Computed values

Within r2SCAN, Ca4Ta6O19 in I23 is found to have an atomic volume of 14 Å^3/atom.
As measured, unstrained Cr2CuS4 (Fd-3m) has a volume of 16.91 Å³/atom (diffraction). tetragonal Cr2CuS4 in I4_1/amd, tetragonal (under biaxial strain of -2% in the (001) plane) was studied in SevenNet-0 (machine-learned potential), where its atomic volume equals 17 Å^3/atom.
Experiment gives Ta2MgO6 (P42/mnm) a volume of 11.38 Å³/atom (diffraction). Within PBE0, trirutile-type Ta2MgO6 is found to have an atomic volume of 11 Å^3/atom.
orthorhombic C8H6BrNS in P2_12_12_1, orthorhombic was studied in r²SCAN+rVV10, where its atomic volume equals 12 Å^3/atom.
trigonal SnAg2Ca3 in P-3m1, trigonal was studied in r2SCAN, where its atomic volume equals 26 Å^3/atom.
Within r2SCAN, orthorhombic ScSi in Pnma, orthorhombic is found to have an atomic volume of 18 Å^3/atom.
Within r2SCAN, KRhF6 in R-3m is found to have an atomic volume of 15 Å^3/atom.
Li2AgBiS4 in I-42m was studied in r2SCAN, where its atomic volume equals 23 Å^3/atom.
monoclinic In2TlRbI3Cl in Pm, monoclinic was studied in PET-MAD-S 1.6 (machine-learned potential), where its atomic volume equals 43 Å^3/atom.
Within r²SCAN+rVV10, triclinic C13H10CrO5S in P-1, triclinic is found to have an atomic volume of 11 Å^3/atom.
monoclinic Y2SrTe4 in P2/m, monoclinic was studied in r²SCAN+rVV10, where its atomic volume equals 36 Å^3/atom.
trigonal In3Ag4Ca2 in P-3m1, trigonal was studied in r2SCAN, where its atomic volume equals 22 Å^3/atom.
tetragonal FeCr2V3 in P4/mmm, tetragonal was studied in r2SCAN, where its atomic volume equals 13 Å^3/atom.
As measured, TlBr (Pm-3m) has a volume of 31.52 Å³/atom (diffraction). NaCl-type TlBr was studied in PBEsol, where its atomic volume equals 35 Å^3/atom.
Within B3LYP, skutterudite Ru4EuSb12 is found to have an atomic volume of 25 Å^3/atom.
Within r²SCAN+D3(BJ), monoclinic TiHf2Se4Te2 in Cm, monoclinic is found to have an atomic volume of 26 Å^3/atom.
rhombohedral Al4PdSi in R-3m, rhombohedral was studied in r2SCAN, where its atomic volume equals 17 Å^3/atom.
Within PET-MAD-S 1.6 (machine-learned potential), InGaAs2 in P3m1 (+0.8% biaxial strain in the (10-10) plane) is found to have an atomic volume of 26 Å^3/atom.
Within r2SCAN, monoclinic Ni4La2Sb2CN in C2/m, monoclinic (+1.5% uniaxial deformation along [010]) is found to have an atomic volume of 17 Å^3/atom.
Within r²SCAN+rVV10, monoclinic MgFrSbTe3 in P2_1/m, monoclinic is found to have an atomic volume of 40 Å^3/atom.
orthorhombic TlRb2I3 in Immm, orthorhombic (under biaxial strain of +0.75% in the (001) plane) was studied in PBEsol, where its atomic volume equals 46 Å^3/atom.
monoclinic PtY3Te in P2_1/m, monoclinic was studied in r²SCAN+rVV10, where its atomic volume equals 27 Å^3/atom.
trigonal Al3In3NP5 in P3m1, trigonal (at 3 gigapascals) was studied in HSE06, where its atomic volume equals 21 Å^3/atom.
trigonal LaCaRbCl6 in P-31c, trigonal was studied in r²SCAN+rVV10, where its atomic volume equals 34 Å^3/atom.
trigonal Zn3HgS4 in P3m1, trigonal was studied in PBEsol, where its atomic volume equals 21 Å^3/atom.
Within r2SCAN, PrPm3Sm2N6 in C2/m is found to have an atomic volume of 17 Å^3/atom.
Within EAM (force field), Ti2CoAl in F-43m is found to have an atomic volume of 16 Å^3/atom.
Within PBEsol, Y3Sc2SiTe5 in C2/m (-1.6% biaxial strain in the (010) plane) is found to have an atomic volume of 28 Å^3/atom.
In experiments on K2Si2O5 (Cc), the volume is 15.15 Å³/atom (150 K, diffraction). tetragonal K2Si2O5 in I4/mcm, tetragonal was studied in r2SCAN, where its atomic volume equals 19 Å^3/atom.
Within PBEsol, monoclinic CaSrBa2S4 in P2/m, monoclinic (+0.75% uniaxial deformation along [100]) is found to have an atomic volume of 28 Å^3/atom.
tetragonal Fe4Mn3 in I4/mmm, tetragonal was studied in r2SCAN, where its atomic volume equals 13 Å^3/atom.
Within r2SCAN, monoclinic HgBa2TeO6 in C2/m, monoclinic is found to have an atomic volume of 15 Å^3/atom.